{"compound": "BiInPd₂Hf₂", "space_group": "I4̄2d", "method": "r2SCAN + SOC", "remark": "The undoped crystal's own electrons and holes change the coefficient by 10 μV/K or more up to 10¹⁹ per cm³ at 600 K and up to 10²⁰ at 900 K, and the second set's often at heavier doping and lower temperature too. Those values, of which some even have their sign reversed, hang on the gap, and on giving electrons and holes the same relaxation time. HSE06 gives these bands a gap of 0.46 eV", "undoped conductivity σ along lattice vector a divided by scattering time τ at 300 K [×10¹⁸ per Ω m s]": 0.0026, "undoped conductivity σ along lattice vector a divided by scattering time τ at 600 K [×10¹⁸ per Ω m s]": 0.30, "undoped conductivity σ along lattice vector a divided by scattering time τ at 900 K [×10¹⁸ per Ω m s]": 1.8, "c-axis electrical conductivity per relaxation time σ/τ of the undoped material at 300 K [×10¹⁸ per Ω m s]": 0.0021, "c-axis electrical conductivity per relaxation time σ/τ of the undoped material at 600 K [×10¹⁸ per Ω m s]": 0.28, "c-axis electrical conductivity per relaxation time σ/τ of the undoped material at 900 K [×10¹⁸ per Ω m s]": 1.7}
{"compound": "CoTaSi", "space_group": "Pnma", "method": "r2SCAN + SOC", "remark": "The undoped crystal's own electrons and holes change the coefficient by 10 μV/K or more up to 10²¹ per cm³ at 300 K, up to 10²¹ at 600 K and up to 10²¹ at 900 K, and the second set's often at heavier doping and lower temperature too. Those values, of which some even have their sign reversed, hang on the overlap, and on giving electrons and holes the same relaxation time. HSE06 gives these bands no gap", "Sa (undoped, 300 K) [μV K⁻¹]": 26, "Sa (undoped, 600 K) [μV K⁻¹]": 12, "Sa (undoped, 900 K) [μV K⁻¹]": -11, "undoped thermopower at 300 K with ∇T along b [μV K⁻¹]": 3, "undoped thermopower at 600 K with ∇T along b [μV K⁻¹]": -8, "undoped thermopower at 900 K with ∇T along b [μV K⁻¹]": -9}
{"compound": "Fe₃Ge", "space_group": "Pm3̄m", "method": "r2SCAN", "cell volume per atom [Å^3/atom]": 12, "experiment": "Fe3Ge (P63/mmc): volume = 12.21 Å³/atom (diffraction)"}
{"compound": "AlTiSr₂O₆", "space_group": "Fm3̄m", "system": "neutral Sr vacancy, 40-atom cell", "method": "r2SCAN+rVV10", "average DOS within approximately ±0.4 eV of the Fermi level [states/eV per atom]": 0.627}
{"compound": "Sc3ZrC2Se2", "space_group": "P3m1", "method": "r2SCAN", "remark": "metallic, and in good metals electrons carry most of the heat", "Pugh's ratio B/G": 1.39, "longitudinal elastic wave velocity (vl) [km s⁻¹]": 7.08, "shear sound velocity [km s⁻¹]": 4.29, "average sound velocity [km s⁻¹]": 4.74, "Debye temperature θD [K]": 556, "κ_min [W/mK]": 1.4}
{"compound": "Ag₃Nb", "space_group": "Fm3̄m", "method": "LDA", "cell volume per atom [Å^3/atom]": 16}
{"compound": "C₂₄H₅₆BiI₉N₄", "space_group": "P1̄", "method": "DD-RSH-CAM", "calculated Eg (direct) [eV]": 3.929, "experiment": "optical gap = 1.58 eV (absorption onset)"}
{"compound": "In₂Ba₃Ge₂", "space_group": "Immm", "system": "(100)-oriented surface, 4.5 Å film", "method": "WC", "E_vac − EF [eV]": 2.1}